HSEsol run on CsCuZnTiS4 (space group P2) finished: formation energy per atom = -1.2 eV per atom
HSE06 hybrid DFT run on Ag2Al2Te3Se (space group C2) finished: calculated smallest direct gap = 2.07 eV, calculated Eg^SOC = 1.91 eV, calculated minimum direct band gap with spin-orbit coupling = 1.91 eV
r²SCAN+U run on VB2O4 (space group C2/c), at 600 K finished: wavenumber below which modes carry 50% of the heat in a polycrystal with 100 nm grains = 179 cm-1, wavenumber below which modes carry 90% of the heat in a polycrystal with 100 nm grains = 597 cm-1
r²SCAN+rVV10 with HSE06 band edges run on PbF2(110)/MoSe2(0001) heterojunction finished: band offset VBM(film) − VBM(substrate) = -1.69 eV, band offset CBM(film) − CBM(substrate) = 2.34 eV
GGA-PBEsol run on ZrIrAs (space group P-6m2) finished: C13 = 113.0 GPa, C33 = 251.7 GPa, C44 = 90.22 GPa, Poisson's ratio (Voigt–Reuss–Hill average) = 0.310, polycrystalline longitudinal sound velocity = 5.073 km/s, aggregate shear-wave velocity VS = 2.663 km/s
r2SCAN meta-GGA run on BiMg2InO6 (space group R3) finished: bismuth electric field gradient (Vzz) = 6.17 ×10²¹ V/m², EFG asymmetry (Bi) = 0.00, magnitude of CQ(Bi) = 62.9 MHz, frequency of the uppermost Bi NQR line = 10.5 MHz, indium electric field gradient (Vzz) = 5.92 ×10²¹ V/m², EFG asymmetry (In) = 0.00
HSE06 with spin–orbit coupling run on Ag2AuAsS4 (space group I-4), electron carriers finished: Seebeck coefficient α for a doping density of 1e+18/cm³ at 300 K = -245 uV/K, Seebeck coefficient α for a doping density of 1e+19/cm³ at 300 K = -90 uV/K, Seebeck coefficient α for a doping density of 1e+20/cm³ at 300 K = -28 uV/K
r2SCAN meta-GGA run on ScMgGa4 (space group Immm) finished: real permittivity ε′ at 633 nm = -4.1, imaginary part of the dielectric function at 633 nm = 35
HSE06+D3 run on spinel cadmium ferrite (space group Fd-3m) finished: Fe spin magnetic moment ms = 4.05 μ_B
DFT-LDA run on CsMnAs (space group P4/nmm) (remark: not the ground state) finished: DOS within ~0.2 eV of EF = 0.890 states/eV per atom, degree of spin polarisation around EF = -40.99 %, highest spin moment of any atom = 1.927 μ_B [lab value: ordered moment 4.07 μB (powder, for Mn, 10 K, neutron diffraction)]
r2SCAN meta-GGA run on LaRuIn (space group C2/m) finished: reflectivity at 450 nm = 44 %, reflectivity at 550 nm = 47 %, reflectivity at 633 nm = 47 %, reflectivity at 650 nm = 46 %
r2SCAN meta-GGA run on Hf3Ti2In3 (space group Immm), +1.2% [001]/[100] shear strain finished: mean NN distance = 2.965 Å, shortest center-to-vertex distance in the Hf coordination polyhedron = 2.996 Å, distance from hafnium to the furthest atom in its first coordination sphere = 3.222 Å
MS1 run on B19 WIr, +1.5% biaxial strain parallel to (100) finished: volume per atom = 15 A^3/atom [lab value: unstrained WIr (Pmma): volume 14.78 Å³/atom (diffraction)]
r2SCAN meta-GGA run on wurtzite beryllia, ε_[11-20] = +1%, uniaxial finished: a-axis length = 2.696 Å, cell parameter along the c axis = 4.370 Å, density = 3.001 g cm⁻³, mean NN distance = 1.645 Å, shortest center-to-vertex distance in the Be coordination polyhedron = 1.645 Å, distance from beryllium to the furthest atom in its first coordination sphere = 1.653 Å [lab value: unstrained BeO (P63mc): density 3.008 g/cm³ (298 K); unstrained BeO (wurtzite, P63mc): a = 2.698, c = 4.379 Å]
r²SCAN+rVV10 with HSE06 band edges run on trigonal SiO2(10-10)/cubic ZnS(110) heterojunction finished: band offset VBM(film) − VBM(substrate) = -2.27 eV [lab value: the interface of SiO2 with ZnS: valence band offset 2.8 eV (ZnS's edge is the higher, (111) face)]
r2SCAN meta-GGA run on Mg2Mn5STe6 (space group R3m) (remark: not the ground state) finished: formation energy per atom = -0.7 eV per atom